Simulation summary

r2SCAN+rVV10 run on Li₂SnI₆ (space group P-31m) finished: average volume per atom = 34.6 Å³ per atom
HSE run on Cu2IrAg (space group P4/mmm) finished: calculated bandgap energy = 0.00 eV
r2SCAN+rVV10 run on V₂Te (space group P4/nmm), neutral v_Te, Te-rich finished: energy of formation with atoms fixed at their unrelaxed positions = 1.40 eV, variation of the total magnetic moment = 0.2 μB
r2SCAN+rVV10 run on Ba₃AsP₂ (space group P-62m) finished: C11 = 61.8 GPa, C12 = 32.1 GPa, C13 = 27.5 GPa, C33 = 60.9 GPa, C44 = 21.3 GPa
r²SCAN run on Pr₂Ni₂Cd (space group P4/mbm) finished: ε2^inter(3 eV) = 11, ε2^inter(5 eV) = 5.7
r²SCAN run on TlPO3 (space group P21/c) finished: EFG Vzz (Tl) = -2.77 ×10²¹ V/m², asymmetry parameter of the electric field gradient at Tl = 0.33, EFG Vzz (P) = -7.98 ×10²¹ V/m², asymmetry parameter of the electric field gradient at P = 0.58
r²SCAN run on ZrP₂ (space group Pnma) finished: electrical resistivity at 300 K = 40.0 μΩ-cm
r2SCAN+rVV10 run on C₁₀H₁₀Cl₂CoN₂O₂ (space group C2/c) finished: Co magnetic moment = 2.40 μB, O magnetic moment = 0.05 μB, Cl magnetic moment = 0.05 μB
r²SCAN run on NiZr2N2 (space group I4/mmm) finished: calculated bandgap energy = 0.00 eV
r2SCAN+rVV10 run on C2/c GdNbO₄ (110)/I4/mmm Ca₄P₂O (001) interface finished: work of separation = 1.24 J m⁻², shortest interatomic distance across the interface = 2.21 Å, interface dipole barrier = -1.54 eV
HSE run on AgAuHgSiSeTe₃ (space group P1) finished: calculated direct band gap = 0.741 eV, directional harmonic mean hole mass ⟨1/mh*⟩⁻¹ = 0.197 m_0
GGA-PBEsol run on AgCd2AlSe4 (space group Cm), +3% uniaxial strain along [100] finished: strain-induced change in total energy = 3.007 meV per atom, σ_uniaxial (tensile > 0) = 1.304 GPa
r2SCAN+rVV10 run on CuInAt₄ (space group I-4) finished: energy above the hull (EAH) = 0.0 meV per atom, density = 7.01 g cm⁻³, formation energy with SOC = -0.205 eV/atom
r²SCAN run on SrRhRuO₆ (space group P312) finished: B0 = 101 GPa
r²SCAN run on Rh₂Pt (space group P-3m1) finished: unscreened Drude ħω_p = 8.44 eV, minimum Drude plasma frequency over polarization directions = 7.77 eV, plasmonic quality factor −ε1/ε2 at 633 nm = 1.1, percentage of solar radiation absorbed by an opaque slab = 17 %, luminous transmittance of a 10 nm thick film = 12 %, energy width ΔE of the hyperbolic window = 0.00 eV
r²SCAN run on HoMoO₄F (space group P2₁/c) finished: F 2p PDOS per atom integrated over occupied states = 5.6, barycentre of the filled part of the F 2p band referenced to the valence band edge Ev = -2.44 eV
r²SCAN run on MnRhIr₆ (space group P4/mmm) finished: net spin moment = 0.00 μ_B/atom
HSE run on KLuO₂ (space group P6₃/mmc), at 5 gigapascals finished: calculated bandgap energy = 5.71 eV
r2SCAN+SOC run on CoNi2Pt (space group I-4m2) finished: mL(Co) with spins along the c direction = 0.088 μB, m_orb(Co) for M ∥ a = 0.077 μB, m_orb(Pt) for M ∥ a = 0.098 μB
r²SCAN run on ZrNi₃Ga₂ (space group P6₃/mmc) finished: EFG Vzz (Zr) = -5.24 ×10²¹ V/m², asymmetry parameter of the electric field gradient at Zr = 0.00, magnitude of the Zr quadrupole coupling constant = 22.3 MHz, highest zero-field quadrupole resonance frequency of the Zr nuclei = 6.68 MHz, EFG Vzz (Ga) = 4.73 ×10²¹ V/m², asymmetry parameter of the electric field gradient at Ga = 0.00
r²SCAN run on B4AlSb3As2 (space group Imm2) finished: lowest zone-centre optic mode frequency (negative when imaginary) = 59.95 1/cm
r²SCAN run on Ga₇Sn (space group I4/mmm) finished: plasma frequency = 10.98 eV, RMS Fermi velocity = 15.8 ×10⁵ m/s, λ × ρ0 = 6.69 ×10⁻¹⁶ Ω m², smallest principal plasma frequency = 10.39 eV, maximum plasma frequency = 11.27 eV, product of resistivity and electron mean free path along the most favourable axis = 6.32 ×10⁻¹⁶ Ω m²
r²SCAN run on V₅Ru₆Pt (space group Immm) finished: minimum V–Ru interatomic distance = 2.49 Å, minimum V–Pt interatomic distance = 2.70 Å
DD-RSH-CAM with spin-orbit coupling run on InGa3N4 (space group Pmn21) finished: calculated bandgap energy = 2.64 eV [measured: InGa3N4 (alloy, P63mc): band gap = 2.55 eV (film, 105 nm, 295 K, optical transmission)]